First-principles data

When beryllium molybdate (No. 152) is calculated with r²SCAN, the magnetization M is 0.00 μB per atom.
When lanthanum formate (No. 160) is calculated with r²SCAN, the high-frequency dielectric constant is 2.91, the ε0 − ε∞ is 4.56, the optical refractive index is 1.71, the optical anisotropy Δn is 0.018, the below-gap reflectance is 0.068 and the αe is 12.9 Å³ per formula unit.
We ran rSCAN on L12 CrPt3 (Pm-3m) and found that its magnetization M is 0.78 μB per atom. Measurements on it find a saturation moment per atom of 0.63 μB (spontaneous magnetization).
We ran HSE06 on C4H22Cl3O10Pr (No. 2) (remark: 4f levels left out) and found that its computed Eg (direct) is 6.82 eV.
We ran r²SCAN on Ca2GaSn4 (No. 139) and found that its imaginary dielectric function ε2 (interband only) at 3 eV is 6.0 and its imaginary dielectric function ε2 (interband only) at 5 eV is 5.4.
When Hg2ZnSe3 (No. 9) is calculated with r²SCAN+rVV10, the ratio of bulk modulus to shear modulus is 3.37, the speed of longitudinal sound waves is 3.31 km s⁻¹, the shear sound velocity is 1.53 km s⁻¹, the vm is 1.72 km s⁻¹, the Debye temperature θD is 172 K and the lower limit of lattice thermal conductivity is 0.40 W m-1 K-1.
We ran HSE06 on C26H28CoF2N4O10 (P-1) and found that its computed Eg (direct) is 4.30 eV.
We ran r²SCAN on Y2In2S (No. 166) and found that its lattice parameter a is 3.740 angstrom, its c-axis length is 32.87 angstrom, its crystallographic density Dx is 5.499 g/cm³, its average distance from each atom to its closest neighbor is 2.752 angstrom, its shortest Y nearest-neighbour distance is 2.710 angstrom and its longest Y–neighbour distance in the first coordination sphere is 2.710 angstrom.
We ran GW (G₀W₀@r²SCAN) on Sr3TiO5 (No. 140) and found that its computed bandgap is 5.49 eV.
We ran r²SCAN+U on Ba2CrO4 (P21/c) and found that its ratio of bulk modulus to shear modulus is 2.25, its speed of longitudinal sound waves is 4.39 km s⁻¹, its shear sound velocity is 2.32 km s⁻¹, its vm is 2.60 km s⁻¹, its Debye temperature θD is 300 K and its lower limit of lattice thermal conductivity is 0.76 W m-1 K-1.
We ran rev-vdW-DF2 on the (111) face of Mg6Ga2N (No. 225) (thickness t = 14.9 Å) and found that its work function is 3.97 eV.
We ran r²SCAN+U on SrWF5 (No. 15) (remark: without LO-TO splitting) and found that its maximum zone-center phonon frequency (no LO-TO splitting) is 583 1/cm.
When Ti4ZrC4 (No. 87) is calculated with PBEsol, the volume is 11.6 Å³/atom.
We ran r²SCAN on In2O3 (Pbcn) (at 600 K) and found that its median MFP of heat-carrying phonons is 37 nm, its thermal-conductivity-weighted median phonon group velocity is 3.0 km s⁻¹ and its median relaxation time of heat-carrying phonons is 11 ps.
When GdCu2O4 (No. 15) is calculated with r²SCAN, the percent change in lattice parameter a per 1% change in volume is 0.42, the percentage b-axis strain at 1% volumetric strain is 0.17 and the linear strain along c (%) per 1% increase in volume is 0.38.
When a substitutional C impurity at the N site (C_N) in β-NaFeO2-type zinc germanium nitride is calculated with the study of a defect (r²SCAN+rVV10, against HSE06's band edges), the E_form (mid-gap Fermi level, growth conditions favoring the defect) is 2.44 eV.
We ran mBEEF on SrAu2AgZn2 (No. 164) (remark: doubtful: it includes the strain energy of another functional's geometry) and found that its formation energy per atom is -0.49 eV atom⁻¹.
We ran r²SCAN+rVV10 on MgGa2Te3Se (No. 1) and found that its elastic tensor component C45 is -0.5 GPa, its elastic tensor component C46 is -0.1 GPa and its elastic tensor component C56 is 0.9 GPa.
When RbBiCdTe3 (No. 11) is calculated with r²SCAN+rVV10, the cadmium 4d band centre (filled states only, valence band top at zero) is -8.24 eV, the n(Te 5s) per atom summed over filled states is 1.9, the tellurium 5s band centre (filled states only, valence band top at zero) is -10.13 eV, the n(Te 5p) per atom summed over filled states is 4.8 and the tellurium 5p band centre (filled states only, valence band top at zero) is -1.51 eV.
We ran HSE06 on the (110) face of zinc sulphate (No. 63) (top layer O, then S and 2 O, from the bulk band edges) and found that its surface EA is 5.30 eV.
We ran r²SCAN with HSE06 band edges on the H interstitial (H_i) in lanthanum selenite (No. 62) (at the allowed chemical potentials that minimize its formation energy) and found that its defect formation energy with EF halfway between the VBM and CBM is 0.92 eV.
When 67.5SiO2·17.2P2O5·15.2Y2O3 glass is calculated with r²SCAN+rVV10 (remark: a learned potential made the glass; this method failed its lab check; its conductivities tend to be low), the Allen–Feldman thermal conductivity κAF at T = 100 K is 0.378 W m-1 K-1, the Allen–Feldman thermal conductivity κAF at T = 150 K is 0.502 W m-1 K-1, the Allen–Feldman thermal conductivity κAF at T = 200 K is 0.585 W m-1 K-1, the Allen–Feldman thermal conductivity κAF at T = 250 K is 0.644 W m-1 K-1, the Allen–Feldman thermal conductivity κAF at T = 400 K is 0.753 W m-1 K-1 and the Allen–Feldman thermal conductivity κAF at T = 500 K is 0.794 W m-1 K-1.
We ran r²SCAN+U+rVV10 on Fr3Mn2Cl8 (C2/m) and found that its electronic density of states N(EF) with SO coupling is 0.46 per eV per atom.
When the Ti–Sn complex (Ti_Ga–Sn_Ga) in β-gallium(III) oxide is calculated with PBE0, the (2+/+) double donor level above the valence band is 3.51 eV.